DFT results

## Ge3 Zr5 in P6₃/mcm
r²SCAN with the coupling to phonons results
linear specific heat coefficient at the r2SCAN level: 9.39 mJ/(mol K²)

## zinc-blende AlP in F4̄3m, under 1 GPa pressure
PET-MAD-S 1.6 (machine-learned potential) results
lattice thermal conductivity (κxx + κyy + κzz)/3 at 300 K: 120.7 W/m·K
κl,avg (300 K, no isotope scattering): 120.7 W/m·K
expt.: AlP (zincblende, F-43m) at ambient pressure: thermal conductivity = 0.9 W/(cm K)

## Au3 Ta1 in Fm3̄m
PW91 results
remark: doubtful: the cell and its end members may not have kept one structure
mixing enthalpy (reference states: Ta and Au, both in space group Im3̄m): 33.56 meV atom⁻¹

## Ge1 Li2 O3 in Cmc2₁
MACE-MPA-0 (machine-learned potential) results
volume: 11.1 Å³ per atom
expt.: volume = 10.66 Å³/atom (diffraction)

## N2 Si1 Zn1 in R3m, (0001)-plane biaxial strain: -0.75%
HSE06@PBE results
calculated bandgap energy: 2.23 eV

## NH4In2I3 in P-42m
rev-vdW-DF2 results
net spin moment: 0.00 μB/atom

## Br2 Mn1 in C2/m
r²SCAN+U results
remark: the magnetic order is undecided
net spin moment: 1.00 μB/atom

## Cl1 H1 Mn1 O1 in Pmn2₁
r²SCAN+U+rVV10 results
volume: 13.2 Å³ per atom

## Ag1 Ga1 Sn1 in R3m
PET-MAD-S 1.6 (machine-learned potential) results
elastic tensor component C11: 53.55 GPa
elastic tensor component C12: 52.75 GPa
elastic tensor component C13: 56.83 GPa
elastic tensor component C33: 85.94 GPa
elastic tensor component C44: -5.88 GPa

## SrMnTc2O6 in Pc
r²SCAN+U results
maximum atomic magnetic moment μ_max: 4.22 Bohr magnetons
magnetization: 0.00 T
E(lowest non-FM order) − E(FM): -197 meV per magnetic atom

## Ga2AlBN4 in P-42m, +1.5% biaxial strain in the (001) plane
PET-OMat-S+D3(BJ) (machine-learned potential) results
volume: 9.8 Å³ per atom

## B32 LiAl, under 15 GPa pressure
RPBE results
mean magnitude of the group velocity on the Fermi surface: 5.165 10⁵ m/s